crystal, space group, case, measured, functional, result
Tl2BiNpS4, P2/m, -, -, HSE06, computed smallest direct gap 0.96 eV
Tm6UO12, R-3, Nb_U center, -, r2SCAN with HSE06 band edges, no. of unpaired electrons for defect charge +1 0.00; no. of unpaired electrons for defect charge 0 1; no. of unpaired electrons for defect charge -1 0.00
Pd2In2O7, Fd-3m, -, -, HSE06, computed band-gap energy 3.33 eV
Tl2GeS3, P-1, -, -, r2SCAN+rVV10, mean Tl on-site force constant 26 N/m; mean Ge on-site force constant 260 N/m; mean S on-site force constant 114 N/m
V2O5, Cc, "Vac_V center, 4a (0, 0.13, 0), allowed μi giving the lowest defect ΔHf", -, r2SCAN with HSE06 band edges, energy of formation for net charge +3 with the electron chemical potential at the VBM 0.02 eV; energy of formation for net charge +2 with the electron chemical potential at the VBM 1.44 eV; energy of formation for net charge 0 with the electron chemical potential at the VBM 5.34 eV; energy of formation for net charge -1 with the electron chemical potential at the VBM 7.22 eV; energy of formation for net charge -2 with the electron chemical potential at the VBM 9.78 eV; energy of formation for net charge -3 with the electron chemical potential at the VBM 12.34 eV
Sr3Pd6Sn2, Im-3m, -, -, r2SCAN, Pd 4d orbital occupancy per atom 9.5; centroid of the occupied Pd 4d PDOS (EF = 0) -2.84 eV; Sn 5s orbital occupancy per atom 1.5; centroid of the occupied Sn 5s PDOS (EF = 0) -7.80 eV; Sn 5p orbital occupancy per atom 3.0; centroid of the occupied Sn 5p PDOS (EF = 0) -3.09 eV
TiNbCu2, P4/mmm, on the lattice of TiNbZn2, -, AM05, computed band-gap energy 0.00 eV
Ni2AlB2, Cmmm, -, -, r2SCAN, formation energy -0.23 eV/atom
AcSbOSe2, P4/nmm, -, -, r2SCAN+rVV10, energy separation between the two highest valence bands 0.00 eV
GdFe2, F-43m, -, "GdFe2 (C15, Fd-3m): saturation moment per atom = 1.12 μB", HSE06, magnetization M 1.34 μB/atom
Ir2TiIn, I4/mmm, -, -, r2SCAN, Ir–In nearest-neighbor distance 2.75 angstrom; Ir–Ti nearest-neighbor distance 2.75 angstrom
Rh6BSb2, C2/m, -, -, r2SCAN, magnitude of the Sb quadrupole coupling constant 79.7 MHz; highest Sb NQR frequency 23.7 MHz
GeP, -, "atomically thin sheet, two monolayers stacked with a 180° twist, phosphorus above germanium", -, LDA, adhesion energy between the two layers 0.245 J/m²
cubic CoSi2(111) on top of cubic MgAu(110), -, -, -, r2SCAN+rVV10, interfacial work of separation 2.24 J/m²; minimum distance across the interface d_min 2.42 angstrom; contact potential 1.05 eV
Ca4Bi2O9, P-3c1, -, -, r2SCAN, ⟨q_Bader⟩(Ca) 1.60 e; ⟨q_Bader⟩(Bi) 2.52 e; ⟨q_Bader⟩(O) -1.27 e
ScRu2Ga2, P4/mbm, -, -, r2SCAN, zz component of the Sc electric-field-gradient tensor in its principal axis system 2.33 ×10²¹ V/m²; asymmetry parameter of the electric field gradient at Sc 0.00; magnitude of the Sc quadrupole coupling constant 12.4 MHz; highest Sc NQR frequency 2.66 MHz; zz component of the Ru electric-field-gradient tensor in its principal axis system -5.86 ×10²¹ V/m²; asymmetry parameter of the electric field gradient at Ru 0.10
PtCu2AuZn4, Pmm2, -, -, r2SCAN, rigidity modulus 37.6 GPa; modulus of elasticity 104 GPa; Poisson's coefficient ν 0.38; crystallographic density Dx 11.8 g/cm³; bulk modulus under hydrostatic loading 146 GPa; universal elastic anisotropy (AU) 0.85
BiMgIrO6, P-31c, -, -, r2SCAN, stiffness coefficient c11 260 GPa; stiffness coefficient c12 110 GPa; stiffness coefficient c13 71.5 GPa; stiffness coefficient c33 129 GPa; stiffness coefficient c44 60.2 GPa; stiffness coefficient c15 -15.0 GPa
La5InGa2, I4/mcm, -, -, r2SCAN, volume per atom 31.5 Å^3/atom
La2Ir3AgGa4, P-4m2, "neutral V_Ga center (site 3 of 3), 30-atom simulation cell", -, HSE06, average DOS within approximately ±0.4 eV of the Fermi level 0.510 states/eV per atom
C10H8CoN2O6V2, P-1, -, -, r2SCAN+rVV10, V 3d orbital occupancy per atom 3.0; occupied V 3d band center relative to the valence band maximum -4.71 eV; C 2p orbital occupancy per atom 2.6; occupied C 2p band center relative to the valence band maximum -5.44 eV; O 2p orbital occupancy per atom 4.8; occupied O 2p band center relative to the valence band maximum -3.87 eV
chalcopyrite-type ZnGeP2, -, -, -, r2SCAN, Ge–P nearest-neighbor distance 2.33 angstrom; Zn–P nearest-neighbor distance 2.36 angstrom
BaSrO2, R-3m, -, -, r2SCAN, coefficient of thermal expansion (CTE) in the a direction at room temperature 14.2 10⁻⁶/K; αb (300 K) 14.2 10⁻⁶/K; αc(300 K) 13.1 10⁻⁶/K
Ba2P2Se6, P21/c, -, volume = 28.68 Å³/atom (diffraction), r2SCAN, volume per atom 29.6 Å^3/atom